| Formula | Symmetry | Case | Method | Result | measured |
|---|---|---|---|---|---|
| BaHoNi2O5 | P4/mmm | - | PBEsol, harmonic, at constant volume | PBEsol harmonic phonon heat capacity C_V at 298 K 186.3 J/(mol K) | - |
| Be23Hf6 | Fm-3m | - | a learned potential, harmonic, on a structure that the potential relaxed and DFT didn't | ω_upper/ω_lower of the lowest phonon gap (MLIP, 1 if none) 1.16; zero-point vibrational energy (ZPVE) from a machine-learning interatomic potential 75.0 meV/atom; MLIP vibrational entropy S_vib at 298 K 473 J/(mol K) | - |
| HfThN3 | Pbam | - | PBEsol, quasi-harmonic to first order, at constant pressure, with the electrons' part, if any | constant-pressure heat capacity at 300 K calculated with PBEsol 98.0 J/(mol K) | - |
| HgSr2 | P4/mmm | - | PET-MAD, harmonic, at constant volume, on a structure that the potential relaxed and DFT didn't | MLIP harmonic C_V(298 K) 74.1 J/(mol K) | - |
| Cs2PoBr6 | Fm-3m | element: Cs | PBEsol, harmonic | ω_upper/ω_lower for the first phonon band gap (PBEsol, 1 if none) 1.22; zero-point vibrational energy calculated with PBEsol 13.9 meV/atom; PBEsol vibrational entropy S_vib at 298 K 506.7 J/(mol K); PBEsol harmonic phonon heat capacity C_V at 298 K 220.5 J/(mol K); average Cs vibrational frequency (PBEsol) 38 1/cm; Cs RMS thermal displacement per Cartesian direction at 298 K from PBEsol 0.228 angstrom | - |
| rock-salt sodium hydride (NaH) | - | under 6 GPa | PET-OMAD-S (machine-learned potential) | linear CTE α_avg (300 K) 24.75 ppm/°C; mode-averaged Grüneisen parameter at T = 300 K 1.389; Cp (300 K) 31.98 J/(mol K); S at 298.15 K 32.42 J/(mol K) | NaH (Fm-3m) at ambient pressure: linear thermal expansion coefficient 64 10⁻⁶/K (300 to 673 K), heat capacity 36.4 J/(mol K) (298.15 K, evaluated compilation), standard entropy 40 J/(mol K) (298.15 K, evaluated compilation) |
| BiSr2 | I4/mmm | - | DFT-PBEsol | S at 298.15 K 151.95 J/(mol K) | - |
| CdLi2Cl4 | Pc | - | a learned potential, harmonic, at constant volume, on a structure that the potential relaxed and DFT didn't | MLIP harmonic C_V(298 K) 161.0 J/(mol K) | - |
| Zr3B4N | R-3m | - | PBEsol, quasi-harmonic to first order, at constant pressure, with the electrons' part, if any | constant-pressure heat capacity at 300 K calculated with PBEsol 138.4 J/(mol K) | - |
| La4O4SeS | C2/m | - | PET-OMAD-S (machine-learned potential) | linear CTE α_avg (300 K) 10.12 ppm/°C; mode-averaged Grüneisen parameter at T = 300 K 1.496; Cp (300 K) 230.8 J/(mol K); S at 298.15 K 309.8 J/(mol K) | - |
| Cr5Eu2O10 | P-1 | - | PET-OMat, harmonic, on a structure that the potential relaxed and DFT didn't | ω_upper/ω_lower of the lowest phonon gap (MLIP, 1 if none) 1; zero-point vibrational energy (ZPVE) from a machine-learning interatomic potential 66.6 meV/atom; MLIP vibrational entropy S_vib at 298 K 308 J/(mol K) | - |
| Ca2As | I4/mmm | - | PET-OMAD-S (machine-learned potential) | lowest ω_opt(Γ) (< 0 if imaginary) 90.59 1/cm; linear CTE α_avg (300 K) 22.37 ppm/°C; linear thermal expansion coefficient perpendicular to the c axis at 300 K 29.66 ppm/°C; α_c at 300 K 7.779 ppm/°C; mode-averaged Grüneisen parameter at T = 300 K 1.803; Cp (300 K) 74.34 J/(mol K) | - |
| B4AsN3 | P-43m | - | DFT-PBEsol | linear CTE α_avg (300 K) 3.895 ppm/°C; mode-averaged Grüneisen parameter at T = 300 K 1.148; Cp (300 K) 101.76 J/(mol K); S at 298.15 K 60.256 J/(mol K) | - |
| AcAlCaO4 | I4mm | - | PBEsol, quasi-harmonic to first order, at constant pressure | constant-pressure heat capacity at 300 K calculated with PBEsol 142.1 J/(mol K) | - |
| Ti3ScN4 | I4/mmm | - | a learned potential, harmonic, on a structure that the potential relaxed and DFT didn't | ω_upper/ω_lower of the lowest phonon gap (MLIP, 1 if none) 1.15; zero-point vibrational energy (ZPVE) from a machine-learning interatomic potential 75.7 meV/atom; MLIP vibrational entropy S_vib at 298 K 114.4 J/(mol K) | - |
| Pd2RhMg3Sc3 | P-62m | - | a learned potential, harmonic, on a structure that the potential relaxed and DFT didn't | ω_upper/ω_lower of the lowest phonon gap (MLIP, 1 if none) 1.3; zero-point vibrational energy (ZPVE) from a machine-learning interatomic potential 31.7 meV/atom; MLIP vibrational entropy S_vib at 298 K 305.1 J/(mol K) | - |